DFT results

Measurements on Ca6Cu2Sn7 (C2/m) find a volume of 26.78 Å³/atom (293 K, diffraction). At the DFT (r2SCAN) level, Ca6Cu2Sn7 (No. 12) shows a V/N of 26.6 Å^3/atom.